Calculated properties

When B2 ScCu (space group Pm-3m) is calculated with PET-OMAD-S (machine-learned potential), the mean atomic volume is 17 Å^3/atom. In experiments on it, the volume is 17.26 Å³/atom (diffraction).
When Ir3AgZn4 (space group Im-3m) is calculated with DFT (r2SCAN), the bulk modulus B_0 is 203 GPa.
When TiRuPtSi₂ (space group I4̄m2) is calculated with DFT (r2SCAN), the lowest optical phonon frequency at Γ (imaginary shown as negative) is 73.49 cm⁻¹.
We ran PBE, for the best-conducting or the mean polarisation on SrPtN (space group P4/mmm) (wavelength: 633, thickness: 10) and found that its lowest plasmon energy ħω_p (highest-conductivity or averaged polarization) is 3.70 eV and its threshold energy for interband transitions to give ε″ = 1 (most conductive or averaged polarisation) is 0.72 eV.
When Sr3Si2O7 (space group I4/mmm) is calculated with DFT (r2SCAN), the computed smallest valence-to-conduction band separation at the same k-point is 5.25 eV.
When HfVMoC₂ (space group R3m) (in the TiVMoC₂ lattice) is calculated with DFT (LDA), the DOS near E_F (about ±0.2 eV) is 0.328 states/eV per atom.
When ZnSe (space group Cmc2₁) is calculated with PET-OMAD-S (machine-learned potential), the bulk modulus B_0 is 64 GPa. As measured, ZnSe (F-43m) has a bulk modulus of 64.57 GPa.
We ran hybrid DFT (HSE06) on CsLiCd3Te4 (space group R3m) and found that its computed smallest valence-to-conduction band separation at the same k-point is 1.65 eV.
We ran WC on ZrNb3C4 (space group Pmmm) (remark: doubtful: it includes the strain energy of another functional's geometry) and found that its formation energy per atom is -0.7 eV/atom.
We ran hybrid DFT (HSE06) on CsLa₅Te₈ (space group C2/m) and found that its computed smallest valence-to-conduction band separation at the same k-point is 1.90 eV.
When the (11-20) surface of MgGeN2 (space group R3m) (9.6 Å film) is calculated with PET-MAD-S 1.6 (machine-learned potential), the surface energy γ is 1.3 J/m2.
We ran DFT-PBE on D023-ZrGa₃ and found that its formation energy per atom is -0.5 eV/atom.
We ran r2SCAN+rVV10 on Rb₂Zn₃O₄ (space group Iba2) and found that its mean atomic volume is 15 Å^3/atom.
When AgPdSn2 (space group P-3m1) (on the lattice of AgCuSn2) is calculated with DFT (r2SCAN), the computed band gap is 0.0 eV.
When CsFe2Sb2O7 (space group P1) is calculated with r2SCAN+U, the crystallographic density D_x is 4.73 g/cm3 and the energy relative to competing phases is 92 meV/atom.
We ran DFT (r2SCAN) on AlB2-type ZrB₂ and found that its intrinsic resistivity at 300 K is 5 μΩ-cm. In experiments on it, the resistivity is 6.36 μΩ cm (polycrystal, 99% dense, 298 K, van der Pauw).